Task: estimate the PET-OMat-S (machine-learned potential) result for VNbC2 (#187).
Answer: ΔEf -0.32 eV/atom

Q: What does r2SCAN+rVV10 give for Cs2AgAsI6 (#164)?
A: The theoretical density is 5.02 g/cm³, the E_compound − E_competing phases is 22 meV atom⁻¹ and the cohesive energy is 2.53 eV/atom.

Task: estimate the r2SCAN+D4 result for Si5H6Cl8 (#8).
Answer: ΔEf -0.65 eV/atom

Task: estimate the r2SCAN+U result for KLa2FeO4 (#187).
Answer: maximum local magnetic moment 2.73 Bohr magnetons, saturation magnetic polarisation Js 0.00 T and energy of the lowest non-ferromagnetic order relative to the ferromagnetic state -12 meV per magnetic atom

Task: estimate the r2SCAN+rVV10 result for CoAg (#187).
Answer: calculated Eg 0.00 eV

Q: What does DFT (PBE) give for PdAgBi4 (P4/mmm)?
A: The theoretical density is 10.99 g/cm³, the E_compound − E_competing phases is 71 meV atom⁻¹, the cohesive energy is 2.77 eV/atom and the DOS at EF is 0.51 per eV per atom.

Experimentally, NaCuHfSe3 (P21/m) has a band gap of 1.3 eV (powder, diffuse reflectance).
Q: What does r2SCAN+rVV10 give for NaCuHfSe3 (#63)?
A: The calculated Eg is 0.55 eV.

Task: estimate the PET-OMAD-S (machine-learned potential) result for GeC (#166).
Answer: V/N 12.2 Å³/atom

Q: What does DFT (r2SCAN) give for BiNbO4 (Pnc2)?
A: The net magnetization is 0.00 μ_B/atom.

Task: estimate the hybrid DFT (HSE06) result for NaTl3Th2Te6 (#12).
Answer: calculated Eg 1.57 eV

Task: estimate the r2SCAN+rVV10 result for cotunnite-type SrCl2.
Answer: self-trapping energy for holes 0.95 eV, hole polaron level above the VBM 2.74 eV and energy barrier for small-polaron hopping of holes 0.32 eV

Q: What does r2SCAN+D4 give for SiH2F2·H2O (#4)?
A: The theoretical density is 1.50 g/cm³.

Task: estimate the hybrid DFT (HSE06) result for LaAcGa2O6 (#155).
Answer: calculated Eg 5.13 eV

Task: estimate the PBEsol+DMFT at 600 K result for orthorhombic LaMnO3.
Answer: magnetic-ion contribution to the states at the poorer edge of the DMFT gap (0 if there is no gap or a wide band sets it) 0.0 % and mean long-time local moment on manganese in dynamical mean-field theory 3.9 Bohr magnetons

Q: What does DFT (r2SCAN) give for BiU2N2 (I4/mmm)?
A: The maximum local magnetic moment is 1.41 Bohr magnetons, the saturation magnetic polarisation Js is 0.37 T, the absolute DOS spin polarization at EF is 68 % and the energy of the lowest non-ferromagnetic order relative to the ferromagnetic state is 9 meV per magnetic atom.

Task: estimate the r2SCAN with spin-orbit coupling, by independent particles and with the shift to HSE06's gap result for ordered Cs0.5Rb0.5Br3 (#97) (gap: HSE06, wavelength: 589, thickness: 500).
Answer: difference in optical absorption threshold between polarizations including spin-orbit interaction 2.05 eV, optical absorption coefficient at 589 nm including spin-orbit coupling 0.00 per μm, solar cell efficiency limit η_max at 500 nm absorber thickness including spin-orbit interaction 3.9 %, independent-particle electronic dielectric constant ε∞ with SOC 4.43 and SOC-corrected Abbe value 3.8

Q: What does DFT (r2SCAN) give for ScCrF6 (#148)?
A: The V/N is 13.4 Å³/atom.

Task: estimate the MS2 result for a neutral vacancy on the Zr sublattice (V_{Zr}) in monoclinic ZrO2 (in the zirconium-rich limit, using a cell of 24 atoms) (remark: doubtful: it includes the strain energy of another functional's geometry).
Answer: defect formation energy 16.20 eV

Q: What does r2SCAN+rVV10 give for Ca2ScInS4 (#65)?
A: The theoretical density is 3.36 g/cm³, the E_compound − E_competing phases is 68 meV atom⁻¹ and the cohesive energy is 4.91 eV/atom.

Task: estimate the Boltzmann equation in PET-MAD, on a structure that the potential relaxed and DFT didn't result for Sc2AlBO6 (P21/m) (temperature: 300).
Answer: off-diagonal fraction κOD/κL at 300 K (phonon Boltzmann transport, MLFF) 3 %, relative contribution of four-phonon processes to the scattering of heat-carrying modes at 300 K, from the Boltzmann transport equation with a machine-learned potential 4 % and phonon MFP at 50% of cumulative κL at 300 K from the Boltzmann transport equation with an MLIP 32.3 nm

Task: estimate the PBE0@PBE result for NaNbS2 (#194).
Answer: calculated lowest direct bandgap 2.585 eV

Task: estimate the r2SCAN+rVV10 result for CsAuCl2 (#66).
Answer: theoretical density 5.17 g/cm³ and cohesive energy 3.14 eV/atom

Experimentally, KMgF3 (Pm-3m) has a volume of 12.70 Å³/atom (diffraction).
Q: What does PET-OMAD-S (machine-learned potential) give for cubic perovskite KMgF3 (#221)?
A: The V/N is 12.7 Å³/atom.

Task: estimate the DFT (PBE) result for MgPt4In4 (#166) (wavelength: 633, thickness: 10).
Answer: minimum ħω_p over polarizations 4.40 eV, optical reflectance for 633 nm light 65 %, plasmonic figure of merit −ε′/ε″ at 633 nm 0.80, lightness index L* 80, a* (redness/greenness) 4 and b* 13